First-principles data

Formula & Symmetry & System & Functional & Remark & Result & observed \\
\hline
Ca2PdZn2 & C2/c & - & r2SCAN & - & shortest Pd–Zn bond length 2.56 Å; shortest Ca–Zn bond length 3.07 Å & - \\
Ga7P5Sb2 & R3m & +1.5% biaxial strain in the (10-10) plane & HSE06 & - & calculated direct band gap 0.239 eV & - \\
Zr$_{4}$CO & Pnc2 & - & r2SCAN & - & rigidity modulus 77.8 GPa; elastic modulus (E) 201 GPa; lateral contraction ratio ν 0.29; density 6.61 g/cm3; bulk modulus of elasticity 161 GPa; elastic anisotropy index Aᵁ 0.16 & - \\
Ge$_{2}$ON$_{2}$ & Cmc2$_{1}$ & V$_{Ge}$ center, in equilibrium with the phases into which the crystal would decompose & r2SCAN with HSE06 band edges & further charges may be stable & formation energy (charge -4, Fermi level at VBM) 21.68 eV & - \\
TiMoSn & I4/mmm & - & r2SCAN & - & rigidity modulus 44.0 GPa; elastic modulus (E) 118 GPa; lateral contraction ratio ν 0.34; density 7.63 g/cm3; bulk modulus of elasticity 126 GPa & - \\
Cs2LiInF6 & Fm-3m & - & HSE06 & - & calculated E$_{g}$^dir 7.73 eV; calculated E$_{g}$^SOC 7.64 eV & - \\
K$_{3}$SmGa$_{3}$B$_{12}$S$_{12}$I & P6$_{3}$22 & - & PBE0 & - & cell volume per atom 21 Å^3/atom & volume = 21.05 Å³/atom (293 K, diffraction) \\
YAsS (010) surface & Pnma & 7.5 Å film & PET-MAD-S 1.6 (machine-learned potential) & - & surface energy 0.9 J/m2 & - \\